Calculated properties

fluorite-type Ga2Pt by r2SCAN => volume 17.4 Å³/atom; vs experiment: volume = 17.21 Å³/atom (diffraction)
Ca6As2PI3 (space group C2/m, no. 12) by PBEsol => volume 29.5 Å³/atom
TaP (space group I41md) by PBEsol => volume 15.5 Å³/atom
scheelite-type WPbO4 (space group I4_1/a, no. 88) by LDA => volume 14.2 Å³/atom; vs experiment: volume = 15.28 Å³/atom (diffraction)
LiMg6Zn2ScO10 (space group C2/m) by r2SCAN => volume 9.5 Å³/atom
Mg2SrSb2 (space group P-3m1, no. 164), (0001) in-plane biaxial strain of +2% by PBEsol => volume 30.5 Å³/atom; vs experiment: unstrained Mg2SrSb2 (P-3m1): volume = 29.96 Å³/atom (diffraction)
ZnO, (0001) in-plane biaxial strain of -0.5% by Tersoff (force field) => volume 11.7 Å³/atom; vs experiment: unstrained ZnO (P63mc): volume = 11.90 Å³/atom (298 K, diffraction)
W3Ta4Ge (space group I4/mcm, no. 140) by r2SCAN => volume 16.9 Å³/atom
IrSrH7 (space group P2_12_12, no. 18) by r²SCAN+rVV10 => volume 9.5 Å³/atom
TaPbSe2 (space group P-6m2, no. 187) by r2SCAN => volume 24.5 Å³/atom; vs experiment: volume = 23.96 Å³/atom (diffraction)
fluorite-type CoSi2 (space group Fm-3m), at 5 GPa by r2SCAN => volume 12.2 Å³/atom; vs experiment: CoSi2 (Fm-3m) at ambient pressure: volume = 12.87 Å³/atom (diffraction)
Hg2MgSr (space group P4/mmm, no. 123) by r2SCAN => volume 25.4 Å³/atom
Ta2CeO6 (space group Pmma, no. 51) by PBE => volume 14.0 Å³/atom
InDyNa2Se4 (space group R-3m, no. 166) by r²SCAN+rVV10 => volume 24.3 Å³/atom
Ti2GaC MAX phase (space group P63/mmc) by r2SCAN => volume 13.6 Å³/atom
Pb4PdCs (space group I4/mcm, no. 140) by r2SCAN => volume 35.9 Å³/atom
TmAu2 (space group Imma) by PBE => volume 21.7 Å³/atom; vs experiment: TmAu2 (I4/mmm): volume = 19.69 Å³/atom (diffraction)
Ta (space group Im-3m, no. 229), 3 GPa by r2SCAN => volume 17.8 Å³/atom; vs experiment: Ta (Im-3m) at ambient pressure: volume = 18.06 Å³/atom (diffraction)
Ga6Np (space group P4/nbm, no. 125) by r2SCAN => volume 19.2 Å³/atom
α-Zr (space group P6_3/mmc, no. 194) by PBEsol => volume 22.5 Å³/atom; vs experiment: volume = 23.28 Å³/atom (diffraction)
AlB2-type TaB2 (space group P6/mmm, no. 191), (11-20) in-plane biaxial strain of -2% by PBE => volume 8.9 Å³/atom; vs experiment: unstrained TaB2 (P6/mmm): volume = 8.98 Å³/atom (diffraction)
YB3O6 (space group Ibam, no. 72) by r2SCAN => volume 9.8 Å³/atom
MgSeO3 (space group Pnma) by r2SCAN => volume 11.4 Å³/atom
tetragonal CaC2 by rev-vdW-DF2 => volume 15.6 Å³/atom; vs experiment: CaC2 (P-1): volume = 16.32 Å³/atom (diffraction)
TcKS4 (space group I4_1/a, no. 88) by r2SCAN => volume 28.9 Å³/atom
ZnO2H2 (space group Cmc2_1, no. 36) by r²SCAN+rVV10 => volume 8.7 Å³/atom; vs experiment: ZnO2H2 (P212121): volume = 10.65 Å³/atom (50 K, diffraction)
Ag3LaB2 (space group P6/mmm, no. 191) by PBE => volume 16.3 Å³/atom
SbI3 (space group R3c, no. 161) by r²SCAN+rVV10 => volume 42.3 Å³/atom; vs experiment: SbI3 (R-3): volume = 42.20 Å³/atom (diffraction)
BP (space group Fmm2, no. 42) by rev-vdW-DF2 => volume 16.5 Å³/atom; vs experiment: BP (F-43m): volume = 11.68 Å³/atom (diffraction)
rhombohedral BiI3, without spin polarization by r²SCAN+rVV10 => volume 42.9 Å³/atom; vs experiment: BiI3 (R-3): volume = 42.23 Å³/atom (diffraction)
BaMnO4 (space group I41/a) by r²SCAN+U => volume 15.5 Å³/atom; vs experiment: BaMnO4 (Pnma): volume = 15.10 Å³/atom (diffraction)
Li3O2H2I (space group Pmmn, no. 59) by r²SCAN+rVV10 => volume 14.3 Å³/atom